Calculated properties

Calculations on In3Al3P2As4 [P3m1] with r²SCAN yield a cell volume per atom of 24.7 Å³/atom.
Calculations on Ba₂CrN₃ [Cmcm] with r²SCAN yield a cell volume per atom of 18.6 Å³/atom.
Calculations on MgZnO2 [P-6m2] with r²SCAN yield a cell volume per atom of 11.2 Å³/atom.
With r²SCAN+U+rVV10, we obtain for CsCr₂Cl₆ [P-31m] a cell volume per atom of 29.7 Å³/atom.
Calculations on TiNbC [Cm] with mBEEF yield a cell volume per atom of 13.3 Å³/atom.
Calculations on Na₇CN₂ [C2/m] with r²SCAN yield a cell volume per atom of 24.4 Å³/atom.
Calculations on rock-salt samarium monotelluride [Fm-3m] (4f in valence) with r²SCAN0 yield a cell volume per atom of 36.8 Å³/atom.
With r²SCAN+rVV10, we obtain for In₃SbTe₆ [P2₁/m] a cell volume per atom of 32.6 Å³/atom.
With r²SCAN+rVV10, we obtain for Sr₄S₃O [C2/m] a cell volume per atom of 24.5 Å³/atom.
With r²SCAN, we obtain for Ti2Nb2Mo3 [C2/m] a cell volume per atom of 16.4 Å³/atom.
With r²SCAN, we obtain for Mn₃CoB₄ [Pm] a cell volume per atom of 8.2 Å³/atom.
With PET-OMAD-S (machine-learned potential), we obtain for LaAlGe2 [Cmcm] a cell volume per atom of 21.8 Å³/atom.
With r²SCAN, we obtain for Ho2Rh3Sn5 [Cmc21] a cell volume per atom of 20.8 Å³/atom.
With r²SCAN+rVV10, we obtain for Rb₂Cu₂PuTe₄ [C2/m] a cell volume per atom of 31.1 Å³/atom.
With PBEsol+D3(BJ), we obtain for rhombohedral lanthanum aluminate [R-3c] a cell volume per atom of 10.6 Å³/atom. Measurements on LaAlO3 (R-3c) find a volume of 10.85 Å³/atom (diffraction).
Calculations on A15 V₃Ir with r²SCAN+rVV10 yield a cell volume per atom of 13.3 Å³/atom. Experiment gives it a volume of 13.70 Å³/atom (diffraction).
With MS-PBEl, we obtain for SnSi₃Ge₄ [P3m1] a cell volume per atom of 23.2 Å³/atom.
With r²SCAN, we obtain for Sc2ZnAl9 [P4/mmm] a cell volume per atom of 16.8 Å³/atom.
With r²SCAN+U, we obtain for Na₂LiVCl₆ [R3] a cell volume per atom of 22.1 Å³/atom.
Calculations on HfTiN₂S [I4mm] ((001) in-plane biaxial strain of -1%) with MS0 yield a cell volume per atom of 18.0 Å³/atom.
Calculations on Heusler TiRu2Sn [Fm-3m] with r²SCAN yield a cell volume per atom of 15.3 Å³/atom.
Calculations on Zr2W3Ni [C2] (at 8 GPa) with r²SCAN yield a cell volume per atom of 16.5 Å³/atom.
Calculations on CaB4O7 [P21/c] with PBE0 yield a cell volume per atom of 10.0 Å³/atom.
Calculations on Eu3Hf3Sb4 [P-6m2] with r²SCAN yield a cell volume per atom of 30.5 Å³/atom.
With r²SCAN, we obtain for lanthanum gadolinium oxide [P3m1] a cell volume per atom of 15.3 Å³/atom.
With r²SCAN, we obtain for B2 YbAg a cell volume per atom of 23.7 Å³/atom. Measurements on YbAg (Pm-3m) find a volume of 24.89 Å³/atom (diffraction).
Calculations on CdSnF₆ [R-3] with r²SCAN yield a cell volume per atom of 15.0 Å³/atom. Experiment gives CdSnF6 (R-3) a volume of 15.06 Å³/atom (diffraction).
Calculations on Mg3Se2S [Cc] with r²SCAN yield a cell volume per atom of 25.0 Å³/atom.
Calculations on LaAuCu₂ [R3m] with MACE-MPA-0 (machine-learned potential) yield a cell volume per atom of 20.7 Å³/atom.
With HSE, we obtain for lanthanum indate [P6₃/mmc] a cell volume per atom of 15.6 Å³/atom. As measured, LaInO3 (Pnma) has a volume of 13.97 Å³/atom (295 K, diffraction).
With rVV10, we obtain for WO2Cl2 [Pmc21] a cell volume per atom of 24.0 Å³/atom.
With r²SCAN, we obtain for SrIn₂NpF₈ [Pmmm] a cell volume per atom of 17.7 Å³/atom.